Q: What does r2SCAN meta-GGA give for Ba8ZnSn2 in C2/m?
A: The bulk modulus K is 15 GPa.

Task: estimate the HSE06 hybrid DFT result for CuO in P4_2/mmc ((100) plane strained biaxially by +4.5%, remaining dimensions unchanged) (remark: without LO-TO splitting).
Answer: highest optical phonon frequency at Γ 438 cm-1
Experiment gives unstrained CuO (monoclinic tenorite, C2/c) a highest zone-centre phonon of 633.5 cm⁻¹ (powder, in situ Raman).

Task: estimate the r2SCAN meta-GGA result for Sr2MgNi16 in R3m.
Answer: unscreened plasma frequency 2.95 eV, rms band velocity at the Fermi level 2.10 ×10⁵ m/s, ρ_0λ product 18.0 ×10⁻¹⁶ Ω m², plasma frequency along the direction where it is lowest 2.86 eV, maximum Drude plasma frequency 2.99 eV and product of resistivity and electron mean free path along the most favourable axis 17.3 ×10⁻¹⁶ Ω m²

Task: estimate the r2SCAN meta-GGA result for GdNiO3 in R-3c.
Answer: C13 131.7 GPa, C33 297.4 GPa, C44 94.09 GPa, maximum local spin moment 6.925 Bohr magnetons and Hill-averaged Poisson ratio 0.320

Q: What does r²SCAN+rVV10 with HSE06 band edges give for a Sb atom occupying a Te lattice site in Sc2Te3 in Fddd (32h site at (0.12, 0.37, 0.54), under the most favorable growth conditions for the defect)?
A: The formation energy ΔE_f with the Fermi level at the center of the bandgap is 0.73 eV.

Q: What does r2SCAN meta-GGA give for PdP2O6 in Pmna?
A: The effective mass of electrons is 6.50 mₑ.

Q: What does r2SCAN meta-GGA give for Sc3Hf2Co2 in C2/m?
A: The mean atomic volume is 19.2 Å3/atom.

Task: estimate the r²SCAN+rVV10 result for K2TeI2Cl4 in I4/m.
Answer: calculated lowest direct bandgap 2.44 eV and calculated E_g (with SOC) 1.93 eV